Calculated properties

[DFT-PBEsol] cubic Pb₅Sn₃ (P4̄3m, no. 215) (remark: without LO-TO splitting): highest-frequency Γ mode without LO–TO splitting = 140 cm^-1
[DFT-PBEsol] tetragonal Ru₅MoSi₄ (P4/mmm, no. 123) (remark: without LO-TO splitting): highest-frequency Γ mode without LO–TO splitting = 464 cm^-1
[DFT-r2SCAN] orthorhombic FeAsP (Pmn2₁, no. 31) (remark: without LO-TO splitting): highest-frequency Γ mode without LO–TO splitting = 445 cm^-1
[DFT-PBEsol] monoclinic FeV₁₀ (C2/m, no. 12) (remark: without LO-TO splitting): highest-frequency Γ mode without LO–TO splitting = 298 cm^-1
[SevenNet-l3i5 (machine-learned potential)] cubic MoAu₂O₄ (Fd3̄m, no. 227) (remark: without LO-TO splitting): highest-frequency Γ mode without LO–TO splitting = 797 cm^-1
[SevenNet-l3i5 (machine-learned potential)] tetragonal SnInMgP (P4mm, no. 99) (remark: without LO-TO splitting): highest-frequency Γ mode without LO–TO splitting = 280 cm^-1
[DFT-r2SCAN] Ca2GeO4 (Pnma) (remark: without LO-TO splitting): highest-frequency Γ mode without LO–TO splitting = 743 cm^-1
[DFT-PBEsol] 2H-CuGaO2 (P63/mmc), -1% uniaxial strain along [0001] (remark: without LO-TO splitting): highest-frequency Γ mode without LO–TO splitting = 767 cm^-1 [experiment: unstrained CuGaO2 (rhombohedral delafossite, R-3m): highest zone-centre phonon = 729 cm⁻¹ (Raman spectroscopy)]
[PET-OMat-S (machine-learned potential)] monoclinic AgCo₄Rh₃ (Cm, no. 8) (remark: without LO-TO splitting): highest-frequency Γ mode without LO–TO splitting = 285 cm^-1
[SevenNet-l3i5 (machine-learned potential)] Ru3Pt2Ni (P3m1) (remark: without LO-TO splitting): highest-frequency Γ mode without LO–TO splitting = 255 cm^-1
[DFT-r2SCAN] wurtzite InSb (P63mc), +1.5% shear strain between [0001] and [1-100] (remark: without LO-TO splitting): highest-frequency Γ mode without LO–TO splitting = 175 cm^-1 [experiment: unstrained InSb (F-43m): highest zone-centre phonon = 184.8 cm⁻¹]
[DFT-HSE06] tetragonal RuW₂Ti₂ (I4/mmm, no. 139) (remark: without LO-TO splitting): highest-frequency Γ mode without LO–TO splitting = 353 cm^-1
[r²SCAN+rVV10] SrLaCuTe3 (Cmcm) (remark: without LO-TO splitting): highest-frequency Γ mode without LO–TO splitting = 158 cm^-1
[MACE-MPA-0 (machine-learned potential)] monoclinic Sc₅CsS₈ (C2/m, no. 12) (remark: without LO-TO splitting): highest-frequency Γ mode without LO–TO splitting = 378 cm^-1
[rVV10] HfTeSe (C2/m), +1.5% biaxial strain in the (100) plane, other dimensions held (remark: without LO-TO splitting): highest-frequency Γ mode without LO–TO splitting = 187 cm^-1
[DFT-r2SCAN] monoclinic ordered Ge₀.₃₁₂₅Si₀.₆₈₇₅ (Cm, no. 8) (remark: without LO-TO splitting): highest-frequency Γ mode without LO–TO splitting = 501 cm^-1
[DFT-r2SCAN] monoclinic Ti₂PdAgF₁₁ (C2/m, no. 12) (remark: has imaginary modes; without LO-TO splitting): highest-frequency Γ mode without LO–TO splitting = 655 cm^-1
[DFT-HSE06] α-Ta2C (P-3m1) (remark: without LO-TO splitting): highest-frequency Γ mode without LO–TO splitting = 677 cm^-1
[SevenNet-l3i5 (machine-learned potential)] rhombohedral RbBrF₂ (R3̄m, no. 166), -0.75% biaxial strain in the (0001) plane (remark: doubtful: it relaxed to a cell whose proportions differ from the given one's by over 8%; without LO-TO splitting): highest-frequency Γ mode without LO–TO splitting = 364 cm^-1
[r²SCAN+rVV10] Ba2OI2 (Ibam) (remark: without LO-TO splitting): highest-frequency Γ mode without LO–TO splitting = 390 cm^-1
[DFT-r2SCAN] monoclinic Sn₃Sr₂O₈ (C2/m, no. 12) (remark: without LO-TO splitting): highest-frequency Γ mode without LO–TO splitting = 619 cm^-1
[DFT-r2SCAN] orthorhombic NbTa₂O₇F (Cmmm, no. 65) (remark: has imaginary modes; without LO-TO splitting): highest-frequency Γ mode without LO–TO splitting = 880 cm^-1
[DFT-PBEsol] tetragonal Ga₂Ir₄SrGe₄ (I4̄2m, no. 121) (remark: without LO-TO splitting): highest-frequency Γ mode without LO–TO splitting = 305 cm^-1
[DFT-PBEsol] CaCu6Si2 (P4/mmm) (remark: without LO-TO splitting): highest-frequency Γ mode without LO–TO splitting = 392 cm^-1